DFT results

1. antifluorite dilithium sulfide, strained +4.5% in shear between [110] and [001]: revPBE (remark: without LO-TO splitting) top zone-centre optical mode 388 cm-1 [expt.: unstrained Li2S (Fm-3m): highest zone-centre phonon 373 cm⁻¹ (powder, Raman spectroscopy)]
2. LiZnI7 (P1): r2SCAN (remark: without LO-TO splitting) top zone-centre optical mode 220 cm-1
3. PdSr2Se3 (Immm): SevenNet-l3i5 (machine-learned potential) (remark: without LO-TO splitting) top zone-centre optical mode 189 cm-1
4. cubic Na3SbSe4 (I-43m): PBEsol (remark: without LO-TO splitting) top zone-centre optical mode 248 cm-1